Benchmark for β-SiC

Lattice thermal conductivity at 300 K. Calculations give 471.9 W/(m K) with Boltzmann equation in PET-MAD, on a structure that the potential relaxed and DFT didn't, by the Boltzmann equation in a learned potential, 563.6 W/(m K) with PET-OMAD-S+D3(BJ) (machine-learned potential), 517.8 W/(m K) with Boltzmann equation in the hybrid HSE06, 491.5 W/(m K) with Boltzmann equation in r2SCAN, 466.9 W/(m K) with PBEsol, 426.5 W/(m K) with PET-OMat-S (machine-learned potential), 501 W/(m K) with Boltzmann equation in r2SCAN+rVV10, 487 W/(m K) with r²SCAN, 529.9 W/(m K) with Boltzmann equation in the hybrid HSE06, by the Boltzmann equation in HSE06, 477.3 W/(m K) with Boltzmann equation in PBEsol, 490.4 W/(m K) with PET-OMAD-S (machine-learned potential) and 490.8 W/(m K) with PET-MAD-S 1.6+D3(BJ) (machine-learned potential). In the lab it is 5 W/(cm K), or 500 W/(m K) (thermal conductivity, β (cubic, 3C)), 4.9 W/(cm K), or 490 W/(m K) (thermal conductivity, β) and 340 W/(m K) (thermal conductivity, 290 K, handbook value).

TO phonon. Calculations give 782 cm⁻¹ with PET-OMAD, harmonic, on a structure that the potential relaxed and DFT didn't, 755 cm⁻¹ with PET-MAD, harmonic, on a structure that the potential relaxed and DFT didn't, 777 cm⁻¹ with PET-OMat, harmonic, on a structure that the potential relaxed and DFT didn't, 775 cm⁻¹ with PBE, 807 cm⁻¹ with revPBE+D3, 810 cm⁻¹ with HSE06, 798 cm⁻¹ with LDA, 799 cm⁻¹ with r²SCAN, 788 cm⁻¹ with AM05, 822 cm⁻¹ with r2SCAN0, 787 cm⁻¹ with PBEsol, 780 cm⁻¹ with optB86b-vdW, 831 cm⁻¹ with HSE06+D3 and 811 cm⁻¹ with PBE0. Experiment gives 795 cm⁻¹ (zincblende, Raman), 793 cm⁻¹ (3C (zincblende), inelastic X-ray scattering) and 797.7 cm⁻¹ (3C, 6 K, Raman scattering).

C44. Calculations give 176 GPa with SevenNet-l3i5 (machine-learned potential), 244 GPa with vdW-DF3-opt2, 261 GPa with HSE06, 68.01 GPa with CHGNet 0.3.0 (machine-learned potential), 234 GPa with RPBE, 250.5 GPa with LDA, 227.3 GPa with PET-MAD-S 1.6 (machine-learned potential), 240.5 GPa with PBE, 165.4 GPa with SevenNet-0 (machine-learned potential), 248.1 GPa with optB88-vdW, 261 GPa with PBE0, 243.8 GPa with PBEsol, 263.1 GPa with r²SCAN and 235 GPa with revPBE. In the lab it is 256 GPa (zinc blende (3C, beta), quoted earlier experiment) and 236 GPa.

Pressure slope of the gap. Calculations give -2.9 meV/GPa with r²SCAN. Experiment gives -3.4 meV/GPa (3C, indirect gap, linear coefficient, optical absorption).

C12. Calculations give 120.5 GPa with LAK, 137 GPa with PBEsol, 146.6 GPa with SevenNet-l3i5 (machine-learned potential), 133.5 GPa with r²SCAN, 136 GPa with PBE+D3, 126.8 GPa with PBE, 138 GPa with r2SCAN+D3, 141.3 GPa with LDA, 130 GPa with OFR2, 141 GPa with PBE0, 128 GPa with PET-MAD-S 1.6 (machine-learned potential), 134.1 GPa with PET-OMAD-S (machine-learned potential), 137 GPa with r2SCAN+rVV10 and 158.9 GPa with MACE-MPA-0+D3(BJ) (machine-learned potential). Experiment gives 142 GPa (cubic).

C11. Calculations give 383.4 GPa with PBE, 383.7 GPa with optB86b-vdW, 413 GPa with MS2, 403 GPa with LDA, 384.2 GPa with PET-OMat-S (machine-learned potential), 389.6 GPa with PBEsol, 388 GPa with BEEF-vdW, 418 GPa with PBE0, 414.2 GPa with r²SCAN, 396 GPa with revPBE+D3, 392.9 GPa with optB88-vdW, 426 GPa with HSE06+D3, 416 GPa with HSE06 and 394.8 GPa with PBEsol+D3. Experiment gives 390 GPa (cubic), 395 GPa (3C, single crystal) and 399 GPa (3C, Brillouin spectroscopy).

Bulk modulus. Calculations give 233 GPa with PBE0, 229 GPa with MS2, 224.2 GPa with Tersoff (force field), 211 GPa with optB88-vdW, 216 GPa with PBEsol, Reuss's bound at 300 K, on the crystal relaxed again in that, 226 GPa with SCAN, 233 GPa with HSE06, 222 GPa with revTPSS, 206 GPa with rVV10, 199 GPa with PET-MAD, Reuss's bound at 300 K, on a structure that the potential relaxed and DFT didn't, 212.7 GPa with PBE, 225.4 GPa with PBEsol+D3, 228.8 GPa with LDA and 227 GPa with r²SCAN. Experiment gives 224 GPa (β (cubic)).

LO phonon. Calculations give 986 cm⁻¹ with r2SCAN+D4, 933 cm⁻¹ with RPBE, 944 cm⁻¹ with PBE, 990 cm⁻¹ with r2SCAN+D3, 995 cm⁻¹ with r2SCANh, 1018 cm⁻¹ with HSE06+D3, 1003 cm⁻¹ with HSEsol, 995 cm⁻¹ with HSE06, 973 cm⁻¹ with LDA, 998 cm⁻¹ with PBE0, 957 cm⁻¹ with PBEsol, 976 cm⁻¹ with r²SCAN, 980 cm⁻¹ with revPBE+D3 and 966 cm⁻¹ with PBE+D3. Measurements give 970 cm⁻¹ (β).

Hole mobility at 300 K. Calculations give 168.2 cm²/(V s) with PBEsol on HSE06 bands + SOC. Measurements give 100 cm²/(V s) (3C, 298 K, low doping), 40 cm²/(V s) (3C, 298 K) and 50 cm²/(V s) (β (cubic)).

Entropy at 300 K. Calculations give 16.07 J/(K mol SiC) with r²SCAN, 17.32 J/(K mol SiC) with PET-OMAD-S (machine-learned potential), 17.26 J/(K mol SiC) with PBE and 17.1 J/(K mol SiC) with PBEsol. Experiment gives 16.5 J/(mol K) (standard entropy, cubic, 298 K), 16.61 J/(mol K) (standard entropy, β, cubic, 298 K) and 17 J/(mol K) (standard entropy, 298.15 K, evaluated compilation).